Q: What does r2SCAN shifted to the HSE06 gap+SOC give for Ba6Bi2SbN in P21/c?
A: The theoretical onset above band gap is 0.25 eV, the onset of direct absorption at 10 per μm is 1.62 eV, the direct absorption at 589 nm is 31 per μm and the efficiency of an ideal solar cell 0.5 μm thick by direct absorption is 25.4 %.

Task: estimate the HSE06+SOC result for Nb2O3 in C2/c, #15.
Answer: undoped Seebeck coefficient (300 K) 1 μV/K, undoped Seebeck coefficient (600 K) -2 μV/K and undoped Seebeck coefficient (900 K) -6 μV/K

Q: What does r2SCAN meta-GGA give for Nb2VB6 in P6/mmm, #191?
A: The field gradient Vzz (Nb) is 5.05 ×10²¹ V/m², the field gradient's asymmetry (Nb) is 0.00, the quadrupole coupling size (Nb) is 39.1 MHz, the highest NQR line (Nb) is 6.51 MHz, the field gradient Vzz (V) is 1.39 ×10²¹ V/m² and the field gradient's asymmetry (V) is 0.00.

Q: What does HSE06 hybrid DFT give for a missing oxygen atom in CaBi6V4O20 in P-1, #2 (site 2i at 0.06 0.81 0.42) (remark: further charges may be stable)?
A: The transition level above valence band (+2/+1) is 3.13 eV, the transition level below conduction band (+2/+1) is 0.86 eV, the transition level above valence band (+1/0) is 3.38 eV and the transition level below conduction band (+1/0) is 0.60 eV.

Q: What does r2SCAN meta-GGA give for LaRuSn3 in Pm-3n, #223?
A: The shear modulus is 37.1 GPa, the Young's modulus is 98.5 GPa, the Poisson ratio is 0.33, the density is 8.36 g/cm³, the hydrostatic bulk modulus is 95.1 GPa and the universal anisotropy index is 0.18.

Q: What does r2SCAN meta-GGA give for La2CoNi3Si4 in P-4m2, #115?
A: The mean Bader basin volume (La) is 19.9 Å³, the mean Bader basin volume (Co) is 14.0 Å³, the mean Bader basin volume (Ni) is 14.2 Å³ and the mean Bader basin volume (Si) is 16.6 Å³.

Task: estimate the HSE06 hybrid DFT result for Sn2PbSi in I-42d, #122 (+1% uniaxial strain along [110]).
Answer: volume 32.2 Å³/atom

Measurements on Ga2S3 (γ, F-43m) find a zone-centre LO phonon of 10.8 THz (298 K, infrared reflectivity).
Q: What does r2SCAN meta-GGA give for monoclinic Ga2S3 in Cc, #9?
A: The strongest infrared line is 304 cm-1, the strongest infrared line's intensity is 424 km/mol, the total infrared intensity is 1606 km/mol and the highest polar longitudinal frequency is 432 cm-1.

Task: estimate the DFT (PBEsol) result for pyrochlore La2Ir2O7(331) surface.
Answer: surface energy 1.17 J/m2

Task: estimate the r2SCAN+rVV10 result for CsTlTiTe3 in C2/c, #15.
Answer: field gradient Vzz (Ti) -2.15 ×10²¹ V/m², field gradient's asymmetry (Ti) 0.63, quadrupole coupling size (Ti) 12.8 MHz and highest NQR line (Ti) 2.64 MHz

Q: What does r2SCAN meta-GGA give for SrYS2 in P4/mmm, #123?
A: The wavelength (dip in reflectance) is 490 nm and the reflectance (dip in reflectance) is 2 %.

In the lab, RbH (Fm-3m) shows a volume of 27.50 Å³/atom (diffraction).
Task: estimate the PET-OMATPES (a learned potential that was trained on r2SCAN), at its own relaxed structure and not DFT's result for rock salt RbH.
Answer: volume 27.0 Å³/atom

Task: estimate the r2SCAN+SOC result for CaFe2SiC in Cmcm.
Answer: magnetic anisotropy constant 0.64 MJ/m³ and magnetic anisotropy energy 0.14 meV per magnetic atom

Q: What does r2SCAN meta-GGA give for Li2ZnSiO4 in Pmn21, #31?
A: The highest phonon frequency is 993 cm-1, the highest longitudinal phonon frequency at gamma is 993 cm-1, the mean phonon frequency is 456 cm-1, the Debye temperature of the mean phonon frequency is 875 K, the widest phonon gap is 164 cm-1 and the zero point energy is 84.9 meV/atom.

Task: estimate the r2SCAN meta-GGA result for Ca3Cu2Ga2 in Pbcm, #57.
Answer: field gradient Vzz (Cu) 6.40 ×10²¹ V/m², field gradient's asymmetry (Cu) 0.14, quadrupole coupling size (Cu) 34.1 MHz and highest NQR line (Cu) 17.1 MHz

Task: estimate the r2SCAN+rVV10 result for a chemically disordered alloy of Bi2Te0.333Se2.667 in R-3m, #166.
Answer: mixing energy 6.8 meV/atom, interaction parameter 0.114 eV per shared site, density 7.49 g/cm³ and volume above Vegard's law 0.2 %

Q: What does r2SCAN+rVV10, against HSE06's band edges give for nitrogen incorporated on the oxygen sublattice in SnO in Pmn21, #31?
A: The defect's acceptor level, above the valence-band top is 0.27 eV and the defect's deepest level, from the nearer band edge is 0.27 eV.

Q: What does r2SCAN meta-GGA give for LaMg4Pd in Pmma, #51?
A: The formation energy is -0.36 eV/atom.

Q: What does HSE06 hybrid DFT give for RbTiF5 in Imma, #74?
A: The theoretical least direct gap is 6.25 eV and the theoretical band gap with spin-orbit coupling is 6.25 eV.

Q: What does r2SCAN meta-GGA give for Sc3MgO(110) surface in Pm-3m, #221 (outermost layer 2 Sc, subsurface ScMgO and, on the other side, outermost layer ScMgO, subsurface 2 Sc)?
A: The mean surface energy is 1.55 J/m² and the mean tensile surface stress averaged over directions is 1.0 N/m.

Task: estimate the HISS result for Ba2Cu3S5 in Cmmm, #65 (+1% biaxial strain in the (001) plane) (remark: doubtful: it relaxed to a cell whose proportions differ from the given one's by over 8%).
Answer: theoretical band gap 0.00 eV

Task: estimate the r2SCAN meta-GGA result for Y2AgGa3 in P3m1, #156.
Answer: permittivity at 633 nm (ε1) 6.4 and permittivity at 633 nm (ε2) 33

Task: estimate the r2SCAN meta-GGA result for YCuS2 in P3m1.
Answer: electron effective mass 0.84 m_e

Q: What does r2SCAN+SOC give for Pb2PdBr6 in P21/c (remark: The undoped crystal's own electrons and holes change the coefficient by 10 μV/K or more up to 10¹⁸ per cm³ at 900 K, and the second set's often at heavier doping and lower temperature too. Those values hang on the gap, and on giving electrons and holes the same relaxation time. r2SCAN usually makes a gap too narrow. HSE06 gives these bands a gap of 2.34 eV)?
A: The undoped conductivity over relaxation time (best conducting, 600 K) is 4.8e-05 ×10¹⁸ per Ω m s, the undoped conductivity over relaxation time (best conducting, 900 K) is 0.0042 ×10¹⁸ per Ω m s, the undoped conductivity over relaxation time (second, 600 K) is 3.5e-05 ×10¹⁸ per Ω m s, the undoped conductivity over relaxation time (second, 900 K) is 0.0031 ×10¹⁸ per Ω m s, the undoped conductivity over relaxation time (third, 600 K) is 1.4e-05 ×10¹⁸ per Ω m s and the undoped conductivity over relaxation time (third, 900 K) is 0.0010 ×10¹⁸ per Ω m s.